First-principles data

| formula | symmetry | case | measured | method | remark | result |
|---|---|---|---|---|---|---|
| Sc<sub>2</sub>AsSb | P4/mmm, #123 | P2/m configuration, 67% heteroatomic pairs | - | PBEsol | - | density of states within about 0.4 eV of the Fermi level 0.174 states/eV per atom; energy relative to the R-3m order 50.42 meV/atom |
| Y2Pd2In | P4/mbm | neutral Pd vacancy, Pd-rich | - | r²SCAN | - | formation energy 1.63 eV |
| Lu2O3 | Ia-3 | O vacancy | - | r²SCAN with HSE06 band edges | - | transition level above valence band (+2/+1) 2.79 eV; transition level below conduction band (+2/+1) 2.56 eV; transition level above valence band (+1/0) 3.86 eV; transition level below conduction band (+1/0) 1.49 eV; transition level above valence band (0/-1) 5.29 eV; transition level below conduction band (0/-1) 0.07 eV |
| B2 YAg(100) deposited on spinel ZnCr<sub>2</sub>O<sub>4</sub>(100) | - | - | - | r²SCAN+rVV10 with HSE06 band edges | this method failed a lab check: a barrier's change between two metals on one substrate | electron barrier 1.74 eV; hole barrier 2.51 eV |
| CuPtNb<sub>6</sub> | Pm-3, #200 | - | - | r²SCAN | - | volume 17.0 Å³ per atom |
| Ga<sub>4</sub>In<sub>2</sub>Ba | Immm, #71 | - | - | r²SCAN | - | interband ε2 (3 eV) 15; interband ε2 (5 eV) 4.6 |
| Al<sub>3</sub>Zn<sub>5</sub>Dy | I4/mmm, #139 | - | - | r²SCAN | - | wavelength (dip in reflectance) 540 nm; reflectance (dip in reflectance) 66 % |
| kotulskite (PdTe) | - | under biaxial strain of -1.2% in the (10-10) plane | unstrained PdTe (P63/mmc): electron–phonon coupling constant 0.7 (polycrystal, by McMillan's formula, McMillan formula from Tc and a Debye temperature of 200 K) | PBEsol | - | lowest optical phonon at the zone centre (negative if imaginary) 69.42 cm⁻¹; electron-phonon coupling constant λ 0.739; electrons' mean free path at 300 K 5.213 nm |
| Ga<sub>2</sub>Pd<sub>9</sub>V | P4/mmm, #123 | - | - | r²SCAN | - | electrons per atom (filled shells, V 3d) 3.6; band centre from the Fermi level (filled shells, V 3d) -2.08 eV; electrons per atom (filled shells, Pd 4d) 9.3; band centre from the Fermi level (filled shells, Pd 4d) -2.88 eV; electrons per atom (filled shells, Ga 4s) 1.2; band centre from the Fermi level (filled shells, Ga 4s) -6.33 eV |
| tetragonal WSrO<sub>4</sub> | - | positive charge carriers (holes) | - | r²SCAN + spin-orbit coupling | - | Seebeck coefficient at 300 K (doping 1e+18 per cm³) 695 μV/K; Seebeck coefficient at 300 K (doping 1e+19 per cm³) 498 μV/K; Seebeck coefficient at 300 K (doping 1e+20 per cm³) 308 μV/K; Seebeck coefficient at 300 K (doping 1e+21 per cm³) 156 μV/K |
| RuRhO<sub>4</sub> | Cmmm, #65 | - | - | r²SCAN | - | unscreened plasma energy of free electrons 1.91 eV; least unscreened plasma energy over polarisations 1.16 eV; lowest plasmon 8.68 eV; sunlight absorbed by an opaque piece 57 %; daylight through a 10 nm film 57 %; width of hyperbolic range 0.00 eV |
| TiAl(101) on CoSi2(111) (fluorite structure) | - | - | - | r²SCAN+rVV10 | - | spacing 2.02 Å |
| Cu<sub>2</sub>Ti | Cmcm, #63 | spin-unpolarized | - | r²SCAN | - | density 7.42 g/cm³; cohesive energy 4.27 eV/atom; states at Fermi level 0.387 per eV per atom |
| Hf2Zr3In | Pmc21 | - | - | r²SCAN | - | mean Bader charge (Hf) -0.15 e; mean Bader charge (Zr) 0.48 e; mean Bader charge (In) -1.15 e |
| Sc<sub>4</sub>Sb<sub>3</sub>As | Cmmm, #65 | - | - | r²SCAN | - | bulk modulus 75 GPa |
| BiSrAs | Cmcm, #63 | - | - | r²SCAN+rVV10 | - | absorption of a small sphere in water (400 to 700 nm) 30 μm²/μm³; absorption of a small sphere in water (700 to 1350 nm) 2.3 μm²/μm³ |
| KP<sub>15</sub> | P-1, #2 | - | - | r²SCAN+rVV10 | - | energy above hull 0.0 meV/atom; cohesive energy 3.51 eV/atom; density 2.29 g/cm³ |
| Rb<sub>8</sub>IBr<sub>4</sub>Cl<sub>3</sub> | R-3m, #166 | - | - | r²SCAN+rVV10 | - | formation energy -2.04 eV per atom |
| Ga<sub>2</sub>BaTeO<sub>6</sub> | C2/c, #15 | - | - | r²SCAN | - | elastic constant (C11) 96.3 GPa; elastic constant (C12) 44.0 GPa; elastic constant (C13) 48.0 GPa; elastic constant (C22) 60.0 GPa; elastic constant (C23) 34.0 GPa; elastic constant (C33) 170 GPa |
| SnGe<sub>6</sub>Se<sub>3</sub>S<sub>2</sub>Te<sub>2</sub> | Imm2, #44 | - | - | HSE06 | doubtful: it includes the strain energy of another functional's geometry | energy of mixing from SnGe6Se5Te2 and SnGe6S5Te2 in the Imm2 structure 1.734 meV/atom |
| I4/mcm Hf2Ge(101) on F-43m GaP(110) | - | - | - | r²SCAN+rVV10 | - | shortest distance across 2.43 Å; interface dipole -1.14 eV |
| CoTh<sub>2</sub>Ge<sub>2</sub> | C2/m, #12 | - | - | r²SCAN | - | largest atomic moment 1.03 μB; magnetisation 0.00 T; size of the spin polarisation at Fermi level 0.00 %; lead of parallel spins over the best other order -36 meV per magnetic atom |
| IrCr<sub>2</sub>B<sub>6</sub> | Cmcm, #63 | - | - | r²SCAN | - | volume 8.3 Å³ per atom |
| Bi<sub>14</sub>O<sub>24</sub>Se | P1, #1 | - | - | r²SCAN | - | density 8.52 g/cm³ |